Computed values

crystal	symmetry	case	method	remark	calculated band gap [eV]	measured
RhCu4Al5	P4/m	-	r2SCAN	-	0.00	-
YCuS$_{2}$	Pnma	-	HSE06	-	2.67	-
SnV$_{2}$CS$_{2}$	P-3m1	-	r2SCAN	-	0.00	-
BaSbO$_{3}$	R-3	-	r2SCAN	-	1.06	BaSbO3 (breathing-distorted cubic perovskite, Fm-3m): smallest direct gap = 2.54 eV (powder, 300 K, diffuse reflectance spectroscopy)
α-Li$_{2}$O	-	-	vdW-DF-cx	-	4.98	band gap = 8.0 eV
Fe2Pd2Ni5	C2/m	+3% biaxial strain in the (010) plane, other dimensions held	r2SCAN	-	0.00	-
Sr$_{2}$RuZnO$_{6}$	I4/m	-	PBEsol+SOC	-	0.00	-
C11H9AuCl3N	P-1	-	HSE06	-	2.62	-
KScP2O7	P21/c	-	r2SCAN	-	5.61	-
Sc$_{6}$P$_{2}$TeSe$_{3}$	C2/m	-	HSE06	-	0.00	-
MgCoSiO$_{4}$	Pnma	-	HSE06	-	4.53	-
KSeH	R3m	-	HSE06	-	3.79	-
Sr$_{2}$V$_{3}$O$_{8}$	C2/m	-	HSE06	-	2.64	-
GeSi$_{2}$C$_{2}$Sn	I-4m2	-	HSE06	-	0.00	-
Pd$_{3}$P$_{2}$S$_{8}$	P-3m1	-	r²SCAN0	-	3.56	optical gap = 2.2 eV (approximate value)
(010)-oriented NbSi$_{2}$C$_{3}$ surface	Imm2	9.7 Å thick film	HSE06	-	0.00	-
YNb$_{2}$Ge$_{2}$	I4/mmm	using the YV$_{2}$Ge$_{2}$ cell parameters	HSE06	-	0.00	-
Ni$_{3}$IrZn	P2$_{1}$/c	-	r2SCAN	-	0.00	-
BaCdGe	P6$_{3}$/mmc	-	HSE06	-	0.00	-
tetragonal CsO$_{2}$	-	-	B3LYP	-	2.48	-
ordered Ta$_{0.5}$Nb$_{0.5}$W$_{3}$	Cmmm	-	r2SCAN	-	0.00	-
V$_{5}$CoSi$_{2}$	P-4m2	-	mBEEF	-	0.00	-
B-type Sm$_{2}$O$_{3}$	-	-	rVV10	4f levels left out	3.68	Sm2O3 (B-form, C2/m): optical gap = 5.04 eV (film, 298 K, UV absorption edge)
Sc$_{3}$As$_{2}$S	Immm	-	r²SCAN+rVV10	-	0.00	-
RbP$_{2}$IO$_{8}$	C2/m	-	HSE06	-	3.70	-
BeAuVO$_{4}$	I-4	using the BeAgVO$_{4}$ cell parameters	r2SCAN	-	1.28	-
La$_{2}$SnO$_{5}$	Pbam	-	TASK	-	3.68	-
Mg$_{2}$GeO$_{4}$	P4$_{1}$22	spin-paired calculation	r²SCAN+U	-	4.48	Mg2GeO4 (spinel, Fd-3m): optical gap = 5.1 eV (film, spectroscopic ellipsometry)
Mg$_{5}$InGa$_{6}$Al$_{3}$Te$_{20}$	C2	-	HSE06	-	2.36	-
Ir3PtCoNi	Pm	1 + 1 superlattice	HSE06	-	0.00	-
Cs$_{2}$Zn$_{3}$AcF$_{12}$	R-3m	-	r2SCAN	-	0.00	-
ZrVO$_{4}$	P2/c	-	GW (G0W0@r²SCAN)	-	1.86	-